DFT results

With r²SCAN+rVV10, we obtain for CsRbCa2Bi2 (P4mm) (at 600 K) a phonon thermal conductivity in the a direction inside one 100 nm grain of 0.70 W/m-K, an intragranular κ_lat along the b axis (grain size 100 nm) of 0.70 W/m-K and a κL ∥ c (within one 100 nm grain) of 0.28 W/m-K. Calculations on Cs2Sr(TeO3)2 (R-3m) with DFT-r2SCAN yield an E_hull of 8 meV atom⁻¹, a cohesive energy per atom of 4.08 eV atom⁻¹, a density of 4.80 g/cc and a formation energy with SOC of -1.822 eV atom⁻¹. With DFT-PBEsol, we obtain for BaSrO2 (P4/mmm) a volume of 18.9 Å³ per atom. Calculations on Ni3AuBi8 (R-3) with DFT-r2SCAN yield a DOS at EF with SOC of 0.44 per eV per atom. With r²SCAN+rVV10, we obtain for RbPuGeS3 (P21/m) an E_hull of 84 meV atom⁻¹, a cohesive energy per atom of 4.35 eV atom⁻¹, a density of 4.81 g/cc and a formation energy with SOC of -1.358 eV atom⁻¹. Calculations on In5Au4La (C2/m) with DFT-r2SCAN yield a n(In 5s) per atom summed over filled states of 1.3, a centre of gravity of the occupied In 5s states with respect to the Fermi energy of -5.42 eV, a n(In 5p) per atom summed over filled states of 2.0 and a centre of gravity of the occupied In 5p states with respect to the Fermi energy of -3.15 eV. Calculations on Li2Mo(PO4)2 (Cc) with DFT-HSE06 yield a maximum magnitude of the atomic-sphere moment μ(Mo) of 1.08 Bohr magnetons. Calculations on GaMgLa (P-62m) with r²SCAN+rVV10 yield a volume of 25.3 Å³ per atom. As measured, GaMgLa (P-62m) has a volume of 25.56 Å³/atom (diffraction). Calculations on MnCoRhSn (Pmmm) with optB88-vdW yield a calculated band gap of 0.00 eV. With DFT-r2SCAN, we obtain for MgZr2Rh4Zn (R-3m) an ε2^inter(0.5 eV) of 62, an ε2^inter(0.75 eV) of 64, an ε2^inter(1 eV) of 56, an ε2^inter(1.25 eV) of 41, an ε2^inter(1.5 eV) of 23 and an ε2^inter(2 eV) of 9.7. With r²SCAN+U, we obtain for SnNiZnF6 (P312) a largest local spin moment inside an integration sphere of 1.75 Bohr magnetons. With DFT-r2SCAN, we obtain for WSrSiN4 (Pca21) a density of 5.22 g/cc, an E_hull (compound itself excluded from the hull) of 9 meV atom⁻¹ and a cohesive energy per atom of 5.88 eV atom⁻¹. Calculations on GaIn3Ag4O8 (P-3m1) with DFT-PBEsol (remark: without LO-TO splitting) yield a highest optical phonon frequency at Γ of 647 1/cm. With r²SCAN+rVV10, we obtain for NiNbTeSe (Pmna) a principal component of the electric field gradient at the nickel site of -2.09 ×10²¹ V/m², a Ni-site field-gradient asymmetry parameter of 0.81, a magnitude of CQ(Ni) of 8.19 MHz, a highest Ni NQR frequency of 4.52 MHz, a principal component of the electric field gradient at the niobium site of 7.35 ×10²¹ V/m² and a Nb-site field-gradient asymmetry parameter of 0.33. With DD-RSH-CAM, we obtain for a Va_O center in GaLiSi2O6 clinopyroxene (C2/c) (Wyckoff position 8f (0.13, 0.26, 0.67)) (remark: further charges may be stable; The perfect crystal gains by a distortion that a defect or a carrier set off in another calculation, so it is probably unstable at 0 K, and these numbers are for the undistorted form) a (2+/0) thermodynamic transition level above the valence band edge of 5.38 eV and a (2+/0) thermodynamic transition level below the conduction band edge of 3.44 eV. With DFT-r2SCAN, we obtain for Ag4SO4 (I-42m) a principal component of the electric field gradient at the silver site of 10.5 ×10²¹ V/m², an Ag-site field-gradient asymmetry parameter of 0.66, a principal component of the electric field gradient at the sulfur site of -0.09 ×10²¹ V/m², a S-site field-gradient asymmetry parameter of 0.00, a magnitude of CQ(S) of 0.157 MHz and a highest S NQR frequency of 0.079 MHz. Calculations on Pb4BaTe5 (Immm) with r²SCAN+rVV10 yield a minimum lead–tellurium bond distance d_min of 3.22 Å and a minimum barium–tellurium bond distance d_min of 3.31 Å. With DFT-r2SCAN, we obtain for orthorhombic vanadium(V) oxide (Pmmn) (applied [010]–[100] shear of +0.75%) (remark: without LO-TO splitting) a highest optical phonon frequency at Γ of 1054 1/cm. When unstrained V2O5 (layered V2O5 (PDF 41-1426), Pmmn) is measured, the highest zone-centre phonon is 996 cm⁻¹ (powder, operando Raman spectroscopy). With DFT-r2SCAN, we obtain for Cu2La2Ge3 (Cmcm) a n(Ge 4s) per atom summed over filled states of 1.3, a centre of gravity of the occupied Ge 4s states with respect to the Fermi energy of -8.82 eV, a n(Ge 4p) per atom summed over filled states of 2.9 and a centre of gravity of the occupied Ge 4p states with respect to the Fermi energy of -2.89 eV. With SevenNet-l3i5 (machine-learned potential), we obtain for Ba7Bi3N2 (I4/mmm) (remark: without LO-TO splitting) a highest optical phonon frequency at Γ of 153 1/cm. Calculations on C7H7Cl2NO2S (P-1) with DFT-HSE06 yield a calculated smallest valence-to-conduction band separation at the same k-point of 4.75 eV and a calculated band gap in the presence of spin-orbit coupling of 4.59 eV. Calculations on the (100) surface plane of gadolinium aluminate perovskite (Pnma) (top layer 2 O, then Gd, Al2O2, Gd, 2 O, 2 O, Gd and Al2O, from the bulk band edges) with DFT-HSE06 yield a surface ionization energy of 7.73 eV. Calculations on C12H10O16Tb2 (P-1) with r²SCAN+rVV10 (remark: 4f levels left out) yield an E_hull of 86 meV atom⁻¹ and a density of 3.07 g/cc. With SCAN, we obtain for Cu2AuAl (P4/mmm) (remark: doubtful: it includes the strain energy of another functional's geometry) an enthalpy of formation of -0.28 eV atom⁻¹.